Crystal & Symmetry & Theory & K/G & P-wave velocity V$_{P}$ [km s⁻¹] & v$_{t}$ [km s⁻¹] & Mean sound velocity v$_{m}$ [km s⁻¹] & Θ$_{D}$ [K] & Glass limit of κ$_{lat}$ [W/(m·K)] & experimental value \\
\hline
Cs$_{2}$H$_{3}$PO$_{8}$Se & #14 & r2SCAN & 2.85 & 2.96 & 1.45 & 1.63 & 191 & 0.51 & - \\
silica & #63 & r2SCAN & 2.44 & 10.2 & 5.23 & 5.85 & 669 & 1.7 & SiO2 (C2/c): mean speed of sound 5.042 km/s (measured elastic constants); SiO2 (amorphous): longitudinal speed of sound 5968 m/s (293 K, fused silica), transverse speed of sound 3.76 km/s; SiO2 (α, P3121): Debye temperature 572 K (calorimetric, from low-temperature specific heat) \\